Calculated properties

[HSE06] Lu₃O₄Br (space group No. 63): calculated E_g (direct) = 5.72 eV, calculated band gap with SOC = 5.62 eV
[r2SCAN+U] hexagonal FeLuO₃ (space group No. 185): calculated E_g (direct) = 1.95 eV [expt.: FeLuO3 (P63cm): optical gap 2.0 eV (give or take 0.1, taking the gap as direct, at an unstated temperature, by optical absorption, on a film)]
[r2SCAN] Ti₂Cs₂O₅ (space group No. 12): calculated E_g (direct) = 3.92 eV
[r2SCAN+U] Bi₃YO₆ (space group No. 206): calculated E_g (direct) = 2.98 eV
[HSE06] C₂₇H₂₀Br₂O₃ (space group No. 1): calculated E_g (direct) = 3.65 eV, calculated band gap with SOC = 3.64 eV
[HSE06] BiN3S4Cl4 (space group P-1): calculated E_g (direct) = 3.04 eV, calculated band gap with SOC = 2.92 eV, calculated minimum direct band gap with spin-orbit coupling = 3.00 eV
[HSE06] CeLa₄P₅ (space group No. 87): calculated E_g (direct) = 0.46 eV
[HSE06] LiNbCoGa (space group F-43m): calculated E_g (direct) = 1.69 eV, calculated band gap with SOC = 1.30 eV
[HSE06] Sr2InTaO6 (space group P21/c): calculated E_g (direct) = 6.00 eV, calculated band gap with SOC = 5.85 eV, calculated minimum direct band gap with spin-orbit coupling = 5.95 eV [expt.: band gap 3.84 eV (powder, diffuse reflectance)]
[HSE06] InSeO₄F (space group No. 12): calculated E_g (direct) = 4.60 eV, calculated band gap with SOC = 4.60 eV
[HSE06] Er₂Rb₂TeS₆ (space group No. 12) (remark: 4f levels left out): calculated E_g (direct) = 3.15 eV
[HSE06] KFe₄HC₁₃O₁₃ (space group No. 9): calculated E_g (direct) = 2.70 eV, calculated band gap with SOC = 2.69 eV
[HSE06] Be₂ZnNa₂O₄ (space group No. 8): calculated E_g (direct) = 3.11 eV
[HSE06] IrYSr₂O₆ (space group No. 14): calculated E_g (direct) = 1.22 eV
[HSE06] Na3Tl3CaCl8 (space group R-3m): calculated E_g (direct) = 4.29 eV, calculated band gap with SOC = 3.68 eV, calculated minimum direct band gap with spin-orbit coupling = 4.10 eV
[HSE06] wurtzite CuH: calculated E_g (direct) = 2.47 eV